Calculated properties

Formula & Space group & Case & lab value & Functional & Remark & Result \\
\hline
monoclinic Ca$_{4}$Zr$_{5}$Te$_{4}$O$_{26}$ & C2 & - & - & DFT (r2SCAN) & - & volume 13.3 Å³/atom \\
tetragonal EuCrO$_{2}$ & P4/mmm & - & - & DFT (r2SCAN) & - & volume 13.0 Å³/atom \\
triclinic Li$_{4}$Ni$_{3}$FeO$_{8}$ & P$\bar{1}$ & - & - & r2SCANh & - & density 4.76 g/cm³ \\
rock-salt MgS & Fm$\bar{3}$m & 10 GPa & - & GW (G0W0 from PBE) & - & calculated smallest direct gap 6.219 eV \\
orthorhombic Mo$_{3}$Mn$_{3}$B$_{8}$ & Pmm2 & - & - & DFT (r2SCAN) & the magnetic order is undecided & largest atomic moment 2.49 μB; magnetisation 0.00 T; size of the spin polarisation at Fermi level 0.0 %; lead of parallel spins over the best other order -1 meV per magnetic atom \\
SbAuPdSn & P3m1 & - & - & DFT (r2SCAN) & - & resistivity times mean free path, ρλ (mean over directions) 12.00 10⁻¹⁶ Ω m²; resistivity times mean free path, ρλ (in the basal plane) 10.66 10⁻¹⁶ Ω m²; resistivity times mean free path, ρλ (along c) 16.02 10⁻¹⁶ Ω m²; Poisson's ratio (Hill average) 0.367; longitudinal speed of sound in a polycrystal 3.652 km/s; transverse speed of sound in a polycrystal 1.672 km/s \\
hexagonal MgAuGa & P$\bar{6}$2m & - & - & DFT (r2SCAN) & - & width of the hyperbolic range of photon energy 0.00 eV; chroma C* 2; lightness L* 84; redness a* 2; yellowness b* 1; least plasma energy over polarisations 5.61 eV \\
monoclinic TlBr$_{2}$F & C2/m & - & - & r2SCAN+rVV10 & - & energy of formation -1.03 eV/atom \\
trigonal Ti$_{3}$O & P$\bar{3}$1c & - & - & r2SCAN+rVV10 & - & asymmetry η of the gradient at Ti 0.75; quadrupole coupling of ⁴⁹Ti 9.96 MHz \\
orthorhombic CrSCl & Pmmn & - & - & r2SCAN+rVV10 & the magnetic order is undecided & net moment 1.00 μB/atom \\
MnZnGaGe2 & Cmme & - & - & DFT (r2SCAN) & - & volume 17.2 Å³/atom \\
cubic B$_{2}$O$_{3}$ & I2$_{1}$3 & - & B2O3 (P3121): volume = 9.05 Å³/atom (diffraction) & DFT (r2SCAN) & - & volume 15.5 Å³/atom \\
cubic Pt$_{7}$Sb & Fm$\bar{3}$m & - & - & DFT (r2SCAN) & - & density 19.40 g/cm³; energy above competing phases 34 meV/atom; cohesive energy 5.39 eV/atom; states at Fermi level 1.17 per eV per atom \\
DyAu2Al2 & P4/nmm & - & - & r2SCAN with the coupling to phonons & - & Sommerfeld coefficient γ in r2SCAN 7.01 mJ/(mol K²) \\
zinc-blende Si$_{0.5}$Ge$_{0.5}$ & - & - & Si0.5Ge0.5 (diamond-type random alloy, Fd-3m): highest zone-centre phonon = 490 cm⁻¹ (film, 300 K, Raman scattering) & GFN1-xTB (tight binding) & without LO-TO splitting & top optical phonon 332 cm-1 \\
TiNb3Re4C2 & P4mm & no spin & - & DFT (r2SCAN) & - & density 13.19 g/cm³; cohesive energy 7.35 eV/atom; states at Fermi level 0.34 per eV per atom \\
monoclinic TaIBr$_{2}$F$_{6}$ & C2 & - & - & hybrid DFT (HSE06) & - & calculated least direct gap 3.11 eV \\
hexagonal Li3Sb & P63/mmc & - & - & PET-OMAD-S (machine-learned potential) & - & bulk modulus 29 GPa \\
orthorhombic Cs$_{2}$MoO$_{4}$ & Fddd & - & Cs2MoO4 (Pnma): formation enthalpy = -1510 kJ/mol, or -2.24 eV/atom (298 K, thermochemical tables) & DFT (r2SCAN) & - & energy of formation -2.27 eV/atom \\
Co2P & Fm-3m & - & - & DFT (PBE) & - & lowest optical phonon at the zone centre (negative if imaginary) 295.7 cm⁻¹ \\
wurtzite AlN & P63mc & (10-10) surface, 10.8 Å film & bulk AlN (wurtzite, P63mc): band gap = 6.2 eV (298 K) & HSE06@PBE & - & calculated smallest direct gap 4.030 eV \\
Ti6InPb & P4/mmm & - & - & DFT (r2SCAN) & - & density 6.83 g/cm³; cohesive energy 4.32 eV/atom; states at Fermi level 0.67 per eV per atom \\
cubic BaNi$_{2}$F$_{6}$ & Fm$\bar{3}$m & - & - & DFT (PBE) & - & largest atomic moment 1.55 μB; magnetisation 0.00 T; lead of parallel spins over the best other order -198 meV per magnetic atom \\
delta′-NbN & P63/mmc & - & NbN (hexagonal epsilon-NbN, P63/mmc): shear modulus = 200.5 GPa (ceramic, 300 K, ultrasonic interferometry); NbN (ε, hexagonal, P63/mmc): Young's modulus = 480 GPa & DFT (r2SCAN) & - & shear modulus 213 GPa; Young's modulus 527 GPa \\